Er (space group P63/mmc) | rev-vdW-DF2 | elastic constant C33 94.5 GPa | elastic constant C44 29.3 GPa | elastic constant C66 29.8 GPa; vs measured: C33 84.45 GPa (hcp, 300 K), C44 26.45 GPa (hcp, 300 K, adiabatic)
Pb3MgSe4 (space group R-3m) | GGA-PBEsol | elastic constant C33 84.82 GPa | elastic constant C44 41.75 GPa | Poisson's ratio (Hill average) 0.284 | longitudinal speed of sound in a polycrystal 3.527 km/s | transverse speed of sound in a polycrystal 1.938 km/s | elastic Debye temperature 216.1 K
YNi<sub>2</sub>B<sub>2</sub>C (space group I4/mmm, #139) | r2SCAN meta-GGA | elastic constant C33 283 GPa | elastic constant C44 67.4 GPa | elastic constant C66 138 GPa; vs measured: C33 256.1 GPa (77 K, ultrasonic phase method), C44 64.4 GPa (300 K, ultrasound), C66 142 GPa (single crystal, 300 K, resonant ultrasound spectroscopy)
rutile-type MnF<sub>2</sub> | vdW-DF-cx | elastic constant C33 154 GPa | elastic constant C44 25.8 GPa | elastic constant C66 65.4 GPa; vs measured: C33 169.1 GPa (single crystal, 200 K, ultrasonic velocity), C44 32.01 GPa (single crystal, 200 K, ultrasonic velocity), C66 69.7 GPa (295 K, average of earlier room-temperature measurements)